According to DFT (r2SCAN), Y3Si5 on a Si(110) substrate, with As segregated at the interface has a specific interface energy γi of 0.797 J/m2.

At the DFT (r2SCAN) level, SnZn3Se2STe (space group Cm, no. 8) shows a heat of formation of -0.6 eV/atom.

At the DFT (r2SCAN) level, Ag2Cr3TaS8 (space group R-3m, no. 166) shows an average volume per atom of 19 Å^3/atom.

According to r²SCAN+U+rVV10, Rb3WCl7 (space group P4/mbm, no. 127) has a net spin moment of 0.0 μB/atom.

According to DFT (r2SCAN), Zr5Ru6Al (space group Immm) has an average volume per atom of 17 Å^3/atom.

According to r²SCAN+rVV10, I4/mcm CoSn2(110) on R3m InSe(0001) has a shortest nearest-neighbor distance across the interface of 3.38 Å and an interface dipole potential of 0.00 eV.

According to r²SCAN+rVV10 and r²SCAN, Cd5Se4S (space group P3m1) has an electron polaron coupling constant α of 0.411, an electron-polaron binding energy Eb of 11 meV and an electron polaron effective mass of 0.12 m0.

At the DFT (r2SCAN) level, Hf2Ru5ZnB2 (space group P4/mbm, no. 127) shows a heat of formation of -0.6 eV/atom.

At the the study of doping limits (r²SCAN+rVV10, against HSE06's band edges) level, Mg2TeS (space group I-42d) shows a depth of the n-type pinning level below the bottom of the conduction band of -0.33 eV, an EF − EV at the p-type doping limit of 0.33 eV and a doping limit (lesser of n-type and p-type) of -0.33 eV.

At the DFT (r2SCAN) level, ZrTaC2 (space group P4/mmm, no. 123) shows an ε″ (interband, 0.5 eV) of 14, an ε″ (interband, 0.75 eV) of 11, an ε″ (interband, 1 eV) of 7.7, an ε″ (interband, 1.25 eV) of 5.5, an ε″ (interband, 1.5 eV) of 4.8 and an ε″ (interband, 2 eV) of 4.9.

At the r²SCAN+SOC level, Zr5MoC2N4 (space group P-6m2, no. 187) shows an electronic density of states near the Fermi level (within about 0.4 eV) of 0.338 states/eV per atom.

At the r²SCAN+U level, the (10-10) surface of Ba3NiRu2O9 (space group P63/mmc) (ending in half a plane of Ba2Ni2 over O) shows a local magnetic moment of the topmost Ni atoms of 1.47 μ_B and a local magnetic moment of the topmost Ru atoms of 1.37 μ_B.

At the r²SCAN+U level, K2NaFe3O6 (space group Cmc2_1, no. 36) shows an average volume per atom of 16 Å^3/atom.

At the DFT (LDA) level, Ca3SiO (space group Imma, no. 74) shows an average volume per atom of 20 Å^3/atom. Experiment gives Ca3SiO (Pnma) a volume of 20.98 Å³/atom (diffraction).

At the r²SCAN and r²SCAN+rVV10 level, Mg3HgSe4 (space group Pmn2_1, no. 31) shows a highest polar longitudinal optical phonon frequency of 333 cm⁻¹.

According to DFT (r2SCAN), Ca2ZrNi9 (space group R-3m) has a main component Vzz of the EFG tensor at Ca of -0.84 ×10²¹ V/m², a Ca-site field-gradient asymmetry parameter of 0.00, a size of the Ca NMR quadrupolar coupling CQ of 0.831 MHz, a position of the highest-frequency peak in the calcium NQR spectrum of 0.178 MHz, a main component Vzz of the EFG tensor at Zr of 9.06 ×10²¹ V/m² and a Zr-site field-gradient asymmetry parameter of 0.00.